DFT results

CaIr$_3$Ga$_2$ [P6/mmm] was studied in r2SCAN, where its reflectance (450 nm) equals 54 %, its reflectance (550 nm) equals 62 %, its reflectance (633 nm) equals 71 % and its reflectance (650 nm) equals 73 %. Mo2Cr3B2 [C2/m] was studied in r2SCAN, where its net magnetic moment equals 0.00 μB per atom. Within r2SCAN, HfZr$_2$P$_2$ [P4/mbm] is found to have a states at the Fermi level per eV per atom of its element (Hf 5d) of 0.39, a states at the Fermi level per eV per atom of its element (Zr 4d) of 0.34 and a states at the Fermi level per eV per atom of its element (P 3p) of 0.065. a Gd$_5$Si$_3$ contact to Si(001), with interfacial W was studied in r2SCAN with HSE06 band edges (remark: this method failed its lab check; 4f levels left out), where its electron barrier equals 0.25 eV and its hole barrier equals 0.87 eV. Within HSE06, BaAg2SnSe4 [Ama2] is found to have a calculated band gap of 1.55 eV. Experiment gives BaAg2SnSe4 (orthorhombic, I222) a band gap of 1.42 eV. Nb$_3$TeI$_7$ [P3m1] was studied in r2SCAN+rVV10 and r2SCAN, where its strongest infrared line equals 178 cm-1, its strongest infrared line's intensity equals 376 km/mol, its total infrared intensity equals 616 km/mol and its highest polar longitudinal frequency equals 274 cm-1. Within AM05, Rb$_2$SiH$_5$F [I4mm] is found to have a volume of 15.4 Å³ per atom. SrAs$_2$O$_6$ [P-31m] was studied in r2SCAN, where its highest phonon frequency equals 779 cm-1, its highest longitudinal phonon frequency at gamma equals 779 cm-1, its mean phonon frequency equals 423 cm-1, its Debye temperature of the mean phonon frequency equals 811 K, its widest phonon gap equals 10 cm-1 and its zero point energy equals 78.6 meV/atom. Tl$_5$AmS$_4$ [C2/m] was studied in r2SCAN+rVV10, where its plasma frequency equals 0.63 eV, its rms Fermi velocity equals 1.44 ×10⁵ m/s, its resistivity times mean free path equals 196 ×10⁻¹⁶ Ω m², its lowest plasma frequency equals 0.19 eV, its highest plasma frequency equals 0.95 eV and its resistivity times mean free path along best axis equals 94.0 ×10⁻¹⁶ Ω m². La$_2$Zn$_3$Si [Fmmm] was studied in r2SCAN, where its bulk modulus equals 68 GPa. Within HSE06@PBE, TlPbI$_3$ (thallium lead triiodide) [Cmcm] (+2.4% biaxial strain in the (001) plane) is found to have a calculated band gap of 2.73 eV. Experimentally, unstrained TlPbI3 (Cmcm) has a band gap of 2.17 eV (single crystal, UV-vis-IR absorption spectroscopy). Within r2SCAN, behoite (beryllium dihydroxide) is found to have an electron mass (along c) of 0.53 m_e, an electron mass (along b) of 0.55 m_e and an electron mass (along a) of 0.55 m_e. Cu$_2$CdGeTe$_2$Se$_2$ [C2] was studied in r2SCAN+rVV10, where its band centre from the valence band top (filled shells, Se 4p) equals -3.82 eV. BaZn2Ti2O7 [Imm2] was studied in r2SCAN, where its quadrupole coupling size (Zn) equals 10.9 MHz, its highest NQR line (Zn) equals 3.09 MHz, its field gradient Vzz (Ti) equals 4.95 ×10²¹ V/m², its field gradient's asymmetry (Ti) equals 0.66, its quadrupole coupling size (Ti) equals 29.5 MHz and its highest NQR line (Ti) equals 6.04 MHz. Within HSE06, MnCl$_2$·2H$_2$O [C2/m] is found to have a sizes of the largest moments within atomic spheres (Mn) of 4.22 μB. Within r2SCAN+U, Rb$_2$KCeF$_6$ [P2$_1$/c] is found to have a distance to the next valence band of its spin of 0.00 eV. Au$_3$As [Pm-3m] was studied in r2SCAN+SOC, where its calculated smallest direct gap equals 0.530 eV. Within r2SCAN, Ba2RhPt3As4 [P-4m2] is found to have a mean Bader charge (Ba) of 1.31 e, a mean Bader charge (Rh) of -0.26 e, a mean Bader charge (Pt) of -0.66 e and a mean Bader charge (As) of -0.10 e. K$_2$Ce(NO$_3$)$_6$ [P2$_1$/c] was studied in r2SCAN, where its gap slope with pressure equals 23.7 meV/GPa, its calculated gap slope with log volume equals -0.49 eV, its calculated least direct gap slope with log volume equals -0.49 eV and its hydrostatic bulk modulus equals 20.5 GPa. Within r2SCAN, GaRhO3 [R-3] is found to have a formation energy of -1.43 eV per atom. Within r2SCAN+rVV10, Ba2MgAs2 [Cmc21] is found to have a nearest neighbours (Mg–As) of 2.70 Å and a nearest neighbours (Ba–As) of 3.19 Å. Within r2SCAN, Zr$_2$Zn$_2$Ga [Cmmm] is found to have a nearest neighbours (Zn–Zn) of 2.48 Å, a nearest neighbours (Zn–Ga) of 2.63 Å and a nearest neighbours (Zr–Zn) of 2.86 Å. Within r2SCAN+rVV10 with HSE06 band edges, interstitial Te in CdBeTe2 [I-42d] is found to have an emission width at 300 K (electron capture at charge +1) of 0.22 eV. GeSe (germanium(II) selenide) [Pmmn] was studied in HSE06, where its calculated band gap equals 0.82 eV. Measurements on GeSe (Pnma) find a band gap of 1.0 eV (single crystal, optical absorption). Within r2SCAN, ScZrCu$_2$ [P4/mmm] is found to have a resistivity times mean free path along worst axis of 22.6 ×10⁻¹⁶ Ω m². ordered LuTe$_{0.5}$S$_{0.5}$ [R-3m] was studied in HSE06, where its formation energy equals -1.66 eV per atom. BaLaPuO6 [P-31c] was studied in r2SCAN+U, where its net magnetic moment equals 0.11 μB per atom. Within PET-OMat-S (machine-learned potential), the ordered In$_{0.6}$Ga$_{0.4}$As$_{0.4}$Sb$_{0.6}$(11-20) surface [R3m] (8.8 Å film) is found to have a surface energy of 0.40 J/m². Within r2SCAN, In$_7$S$_{10}$ [R32] (remark: signs depend on the cell's orientation) is found to have a second-harmonic coefficient (d11) of 4.50 pm/V. A Zn monovacancy in tetragonal dizinc titanate (site 4a at 0 0.24 0) was studied in HSE06, where its transition level above valence band (+3/+2) equals 0.41 eV, its transition level below conduction band (+3/+2) equals 3.75 eV, its transition level above valence band (+2/+1) equals 0.81 eV and its transition level below conduction band (+2/+1) equals 3.35 eV. Within r2SCAN+rVV10, AsI$_3$F$_6$ [P-1] is found to have a bulk over shear modulus of 2.21, a longitudinal sound speed of 2.29 km/s, a transverse sound speed of 1.22 km/s, a mean sound speed of 1.36 km/s, a Debye temperature of 144 K and a minimum lattice thermal conductivity of 0.33 W/(m K). ordered Ga$_{0.2}$Al$_{0.8}$P [I-4m2] was studied in HSE06, where its volume equals 20.4 Å³ per atom.